Calculated properties

With r2SCAN+rVV10, we obtain for Pt₂Si (101) (ThH2 type) with a Sb (0001) overlayer (remark: this method failed its lab check) a work of separation W_sep of 1.38 J/m2, an adhesion energy Wad (capped at twice the metal's surface energy) of 0.60 J/m2 and a Young contact angle θY of 0 degrees. With DFT (r2SCAN), we obtain for Al₂PdBa (Cmcm) a magnitude of the Pd quadrupole coupling constant of 132 MHz, a highest pure quadrupole resonance frequency of palladium of 39.2 MHz, an EFG Vzz (Al) of 2.73 ×10²¹ V/m², a (Vxx − Vyy)/Vzz at the Al site of 0.09, a magnitude of the Al quadrupole coupling constant of 9.69 MHz and a highest pure quadrupole resonance frequency of aluminum of 2.90 MHz. With DFT (r2SCAN), we obtain for In₃Pd₂Ba (Cmcm) a C11 of 72.4 GPa, a C12 of 60.2 GPa, a C13 of 44.3 GPa, a C22 of 113 GPa, a C23 of 56.6 GPa and a C33 of 111 GPa. With the study of a defect (r2SCAN, against HSE06's band edges), we obtain for the Niᵢ defect in ScSe₂ (C2/m) a defect formation energy E_f (EF at midgap, most favorable chemical potentials) of 1.23 eV and a ΔEf of the interstitial (EF at mid-gap, μ of the pure element) of 0.25 eV. With DFT (r2SCAN), we obtain for Sc2Pt3Si2 (Pbam) a V/N of 16 Å^3/atom. As measured, it has a volume of 15.87 Å³/atom (298 K, diffraction). With r2SCAN+rVV10, we obtain for C₁₄H₁₂CoF₂O₆ (P2₁/c) an average Bader charge of Co of 1.47 e, an average Bader charge of H of 0.27 e, an average Bader charge of C of 0.31 e, an average Bader charge of O of -1.26 e and an average Bader charge of F of -0.70 e. Calculations on WMo (Cmmm) with DFT (r2SCAN) yield a bulk modulus K of 297 GPa. With DFT (r2SCAN), we obtain for GaFeDy₃Se₇ (P6₃) a Dy 5d electron count per atom (filled states) of 1.8, a Fe 3d electron count per atom (filled states) of 6.4, an occupied Fe 3d band center relative to the valence band maximum of -3.21 eV, a Ga 4s electron count per atom (filled states) of 1.0, an occupied Ga 4s band center relative to the valence band maximum of -7.94 eV and a Ga 4p electron count per atom (filled states) of 1.8. Calculations on GaSi₂Sb (Pmm2) with r2SCAN+rVV10 yield a ΔEf of 0.0 eV atom⁻¹. Calculations on Y₂ErK₃Se₆ (C2/m) with r2SCAN+rVV10 (remark: 4f levels left out) yield a calculated direct band gap of 2.78 eV. With r2SCAN+rVV10, we obtain for the GaP (100)/InPO₄ (011) interface a shortest interatomic distance across the interface of 1.96 angstrom. With DFT (r2SCAN), we obtain for the neutral V_{Nb} defect in NbGaO₄ (C2/m) (in the niobium-rich limit) an E_f (unrelaxed) of 18.85 eV and a change in net magnetic moment of 1 μ_B. With HSE06 + SOC, we obtain for SrIn (Fdd2) a thermopower S (undoped, T = 300 K) of -40 μV K⁻¹, a thermopower S (undoped, T = 600 K) of -65 μV K⁻¹ and a thermopower S (undoped, T = 900 K) of -71 μV K⁻¹. With SevenNet-0 (machine-learned potential), we obtain for Zn4HgO5 (I4/m) a ΔEf of -1.1 eV atom⁻¹. With DFT (r2SCAN), we obtain for RuV₁₂Si₃ (Pmmm) a C11 of 351 GPa, a C12 of 142 GPa, a C13 of 151 GPa, a C22 of 365 GPa, a C23 of 135 GPa and a C33 of 360 GPa. With DFT (r2SCAN), we obtain for La2NSeF (C2/m) (at 300 K) a median vg of heat-carrying phonons along the direction of lowest κ of 1.3 km s⁻¹ and a τ_median of heat carriers along the axis of smallest κ of 15 ps. Calculations on NaHgScBr6 (P-31c) with r2SCAN+rVV10 yield an average Bader charge of Na of 0.88 e, an average Bader charge of Hg of 0.80 e, an average Bader charge of Sc of 1.94 e and an average Bader charge of Br of -0.60 e. Calculations on BaSrZnIn (F-43m) with DFT (r2SCAN) yield an imaginary part of the dielectric constant due to interband transitions at 3 eV of 4.5 and an imaginary part of the dielectric constant due to interband transitions at 5 eV of 4.2. With DFT (r2SCAN), we obtain for CuZr₃As (Cmcm) (remark: doubtful: it relaxed to a cell whose proportions differ from the given one's by over 8%) a ΘD (elastic) of 273.5 K. With r2SCAN+U and HSE06, we obtain for CrLa₂SbO₇ (Imma) a static dielectric constant ε0 of 17. Calculations on BiIn₂Ca (I4̄m2) with r2SCAN+rVV10 yield a (ρλ)_max (worst transport axis) of 20.4 ×10⁻¹⁶ Ω m². Calculations on Ga₂AuSr₂ (C2/m) with DFT (r2SCAN) yield a bare conduction-electron plasma energy Ep of 2.90 eV, a minimum unscreened plasma energy over polarizations of 1.71 eV, a lowest plasmon frequency of 11.05 eV, a plasmonic quality factor −ε1/ε2 at 633 nm of 0.38, a solar absorptance of an opaque sample of 41 % and a luminous transmittance of a 10 nm thick film of 36 %. Calculations on ZnPd₆Sr₂As (C2/m) with DFT (r2SCAN) yield an abs. cross section per particle volume (small sphere in water, 400–700 nm) of 17 μm²/μm³ and an abs. cross section per particle volume (small sphere in water, 700–1350 nm) of 6.3 μm²/μm³. With DFT (r2SCAN), we obtain for the (001) surface plane of Nb₂La₃N₆ (I4/mmm) (N-terminated, with La beneath) a work function Φ of 2.0 eV.